Computed values

Compound, Symmetry, Case, expt., Functional, Linear specific heat coefficient γ [mJ/(mol K²)]
tetragonal HfNi₄P₂ (hafnium nickel phosphide), "P4₂/mnm, No. 136", "(001) facet, slab thickness = 5.3 Å", -, PBEsol+DMFT, 21.945
PdSn4, Ccce, +1% biaxial strain in the (001) plane, "PdSn4 (Aea2): Sommerfeld coefficient 7 mJ/(mol K²) (at low temperatures, by relaxation calorimetry, on a single crystal)", PBEsol+DMFT, 4.150
Ir3Co, I4/mmm, -, -, PBEsol+DMFT, 15.408
monoclinic Ni-Rh-Al compound Ni₂RhAl₅, "P2, No. 3", -, -, PBEsol+DMFT, 6.448
rhombohedral ErPdO₂ (erbium palladium oxide), "R-3m, No. 166", -, -, PBEsol+DMFT, 2.204
SrRu2Ga2, I4/mmm, -, -, PBEsol+DMFT, 20.815
NbPt2Se4Te2, Cm, -, -, PBEsol+DMFT, 16.974
Pd-Ni compound Pd₂Ni, -, "slab cut parallel to the (001) plane, thickness ≈ 12 Å, indexed as {110} in the underlying cubic cell, Pt substituted for the outermost Pd", -, PBEsol+DMFT, 27.597
hexagonal niobium monoselenide (NbSe), "P-6m2, No. 187", cell parameters taken from NbS, -, PBEsol+DMFT, 3.298
VTe2, P-6m2, -, -, PBEsol+DMFT, 20.847
tetragonal As₂Ca₂Cl₂OTi₂, "I4/mmm, No. 139", (001) plane strained biaxially by -0.75%, -, PBEsol+DMFT, 13.167
tetragonal Pd-Ag-Bi compound Pd₆AgBi, "P4/mmm, No. 123", -, -, PBEsol+DMFT, 6.384
tetragonal Ni₂AgSb (nickel silver antimonide), "P4/mmm, No. 123", -, -, PBEsol+DMFT, 7.988
orthorhombic Ni-Au compound Ni₄Au, "Immm, No. 71", -, -, PBEsol+DMFT, 110.50
PdSe2, Pnnm, -, -, PBEsol+DMFT, 4.542
orthorhombic Mg-Ti-Pt compound MgTi₂Pt₂, "Immm, No. 71", -, -, PBEsol+DMFT, 26.170